[DFT-HSE06] amorphous LaO (atomic ratio La:O = 40:60), N interstitial (Nᵢ) (remark: this method missed its lab check; a learned potential made the glass): σ[ε_vert(0→+1) − E_VBM] over sites = 0.23 eV, σ[ε_vert(0→-1) − E_VBM] over sites = 0.24 eV, σ[ε_vert(-1→0) − E_VBM] over sites = 0.26 eV, σ[ε_vert(-2→-1) − E_VBM] over sites = 0.11 eV, σ[ε_vert(-2→-3) − E_VBM] over sites = 0.32 eV, σ[ε_vert(-3→-2) − E_VBM] over sites = 0.12 eV
[TM] TiTa4 (R-3m): density of states N(E) averaged over approximately E_F ± 0.2 eV = 1.545 states/eV per atom
[r2SCAN+U+rVV10] RaMnI₄ (radium manganese iodide) (I4₁/amd): cell volume per atom = 50 Å^3/atom
[DFT-r2SCAN] Ti₄N₃ (titanium nitride) (R-3m): volumetric mass density = 5.19 g/cm3
[r2SCAN with HSE06 band edges] marcasite-type FeP2 (Pnnm), O on P's site, in the growth that favours it most: midgap formation energy = 2.61 eV
[DFT-PBEsol] Sr₂CdIn₃ intermetallic (Cm): cell volume per atom = 28 Å^3/atom
[DFT-r2SCAN] TiTa3Mo4 (P4/mmm): computed band gap E_g = 0.0 eV
[DFT-r2SCAN] Ca5Ga2N4 (Cmce) (remark: metallic, and in good metals electrons carry most of the heat): ratio of bulk to shear moduli (K/G) = 1.45, compressional wave velocity = 6.47 km/s, transverse speed of sound = 3.88 km/s, average sound velocity = 4.29 km/s, Debye characteristic temperature = 492 K, minimum lattice thermal conductivity = 1.2 W/m·K
[DFT-r2SCAN] ScMn₅Al₇ intermetallic (Imm2): average Bader volume of Sc = 12.1 Å3, average Bader volume of Mn = 17.5 Å3, average Bader volume of Al = 13.9 Å3
[r2SCAN+rVV10] La₆PdSe₅ (lanthanum palladium selenide) (C2/m): single-crystal elastic constant C44 = 42.1 GPa, single-crystal elastic constant C55 = 45.7 GPa, single-crystal elastic constant C66 = 33.4 GPa, single-crystal elastic constant C15 = -15.8 GPa, single-crystal elastic constant C25 = 16.7 GPa, single-crystal elastic constant C35 = 0.9 GPa
[DFT-PBEsol] SrLaCu (Cmcm): θ_D^el = 151.7 K
[DFT-r2SCAN] CsVN₂ (cesium vanadium nitride) (Fd-3m): lowest optical phonon frequency at Γ (imaginary shown as negative) = 91.60 cm-1
[r2SCAN+rVV10] CaFeOS (P2₁), -1.2% biaxial strain in the (100) plane: net spin moment = 0.0 μB per atom
[r2SCAN+rVV10] Ag3VS4 (Pmn21): lowest formation energy of an A_B + B_A antisite defect pair = 2.93 eV
[DFT-r2SCAN] Ba₂CaSi₄B₂O₁₄ (I-42m), at 300 K: 50% quantile of the κ_L-weighted phonon frequency distribution = 54 cm-1
[r2SCAN+U] Ba2GaMoO6 (I4/mmm): electric field gradient (EFG) V_zz at barium nuclei = -4.14 ×10²¹ V/m², Ba quadrupolar asymmetry parameter η_Q = 0.00, magnitude of the Ba quadrupole coupling constant = 23.6 MHz, maximum barium nuclear quadrupole resonance (NQR) frequency = 11.8 MHz, electric field gradient (EFG) V_zz at gallium nuclei = 4.46 ×10²¹ V/m², Ga quadrupolar asymmetry parameter η_Q = 0.00
[r2SCAN+rVV10] CaSnSe₃ (calcium tin selenide) (R-3): root-mean-square displacement of Ca along one axis at 0 K = 0.055 Å, root-mean-square displacement of Sn along one axis at 0 K = 0.040 Å, root-mean-square displacement of Se along one axis at 0 K = 0.046 Å
[DFT-r2SCAN] NiPtZn₆ intermetallic (Fmmm): average Bader volume of Ni = 12.6 Å3, average Bader volume of Pt = 19.4 Å3, average Bader volume of Zn = 12.6 Å3
[r2SCAN+U] KV₂O₄(SeO₃) (Pnma): electron effective mass = 6.60 m_0
[r2SCAN+rVV10] C₈H₇KO₂Se (P2₁/c): geometric thickness of one layer (without vdW radii) = 15.21 Å, bulk interlayer spacing = 14.76 Å, shortest interlayer contact distance d_min = 2.28 Å
[DFT-HSE06] Ag₀.₅Cu₀.₅AlO₂ (R-3m), disordered solid solution: computed band gap E_g = 3.0 eV
[DFT-PBE] ilmenite FeTiO3 (R-3): Fe spin moment = 3.37 μ_B; vs measured: ordered moment 4 μB (ilmenite, for Fe)
[HSE06+D3] La₃LuSe₆ (lanthanum lutetium selenide) (Pnnm): computed lowest direct bandgap = 0.84 eV; vs measured: band gap 1.26 eV (powder, diffuse reflectance)
[r2SCAN+U] alpha-MnMoO4-type CrVO4 (C2/m), at 600 K: phonon thermal conductivity in the a direction inside one 100 nm grain = 3.5 W/m·K, intragranular κ_lat along the b axis (grain size 100 nm) = 3.2 W/m·K, phonon thermal conductivity in the c direction inside one 100 nm grain = 3.7 W/m·K